## C8H7CoNO5 (P-1)
r2SCAN+rVV10 results
calculated monolayer bandgap Eg: 1.92 eV
calculated monolayer direct band gap: 1.92 eV

## CsAgO (I4/mmm), native O interstitial
r2SCAN+rVV10 with HSE06 band edges results
remark: further charges may be stable
number of unpaired electrons in the 0 charge state: 0.00
number of unpaired electrons in the -1 charge state: 1
number of unpaired electrons in the -2 charge state: 0.00

## cubic Co3O4
HSE06+D3 results
remark: D3 may have made this false
elastic modulus C33: 332 GPa
elastic modulus C44: 122 GPa
elastic modulus C66: 122 GPa

## I2Cl (C2)
r2SCAN+rVV10 shifted to the HSE06 gap results
refractive index along a* (λ = 589 nm): 2.14
refractive index n along [010] at λ = 589 nm: 2.92
refractive index along the c axis at 589 nm: 3.73

## CsTlFeBr4 (P2_1/m)
DFT-HSE06 results
largest unsigned sphere-projected magnetic moment among iron sites: 3.52 μB

## amorphous Zr61Al39 oxide
r2SCAN+rVV10 results
remark: a learned potential made the glass
dens.: 4.78 g/cm3

## Mg2Ir3Al9 (Cmcm)
DFT-r2SCAN results
mean atoms-in-molecules (AIM) charge on Mg: 1.64 e
mean atoms-in-molecules (AIM) charge on Ir: -5.32 e
mean atoms-in-molecules (AIM) charge on Al: 1.41 e

## C16H12I2 (R-3m)
r2SCAN+rVV10 results
in-plane (ab) hole effective mass: 2.1 m₀
c-axis hole mass mh,c: 1.4 m₀

## Y2Si3O3N4 (P-421m), electrons
r2SCAN + SOC results
S at carrier concentration 1e+18 cm⁻³ and T = 600 K: -542 μV/K
S at carrier concentration 1e+19 cm⁻³ and T = 600 K: -345 μV/K
S at carrier concentration 1e+20 cm⁻³ and T = 600 K: -163 μV/K
S at carrier concentration 1e+21 cm⁻³ and T = 600 K: -50 μV/K

## InGa3P2Sb2 (R3m), +4.5% shear strain between [11-20] and [1-100]
DFT-PBEsol results
remark: without LO-TO splitting
maximum zone-center phonon frequency (no LO-TO splitting): 349 cm-1

## WSe2 (P63mc)
r2SCAN+rVV10 results
phonon cutoff frequency: 311 cm-1
average phonon frequency: 190 cm-1
Debye temperature from the first moment of the phonon density of states: 364 K
width of the largest phonon bandgap: 30 cm-1
zero-point energy (ZPE): 35.3 meV/atom
cv at 298 K: 0.203 J/(g K)
observed: WSe2 (P63/mmc): Debye temperature = 235 K (polycrystal, calorimetric, relaxation calorimetry)

## γ-Ca2SiO4 (Pnma), interstitial H, in the growth that favours it most
r2SCAN with HSE06 band edges results
midgap formation energy: 1.15 eV

## MgBiO3(11-20) surface (R-3), 8.4 Å thick layer
HISS+SOC results
calculated band gap Eg: 2.53 eV

## Ba2CeNbO6 (I4/m)
DFT-HSE06 results
largest unsigned sphere-projected magnetic moment among cerium sites: 0.93 μB

## TaMo5Ir2 (P-4m2)
MACE-MPA-0 (machine-learned potential) results
remark: without LO-TO splitting
maximum zone-center phonon frequency (no LO-TO splitting): 212 cm-1

## La2CuSbS6 (P21/c)
DFT-r2SCAN results
occupied Sb 5s band centre relative to EF: -10.22 eV
5p orbital population per Sb atom (occupied states): 2.4
3p orbital population per S atom (occupied states): 4.7
occupied S 3p band centre relative to EF: -2.79 eV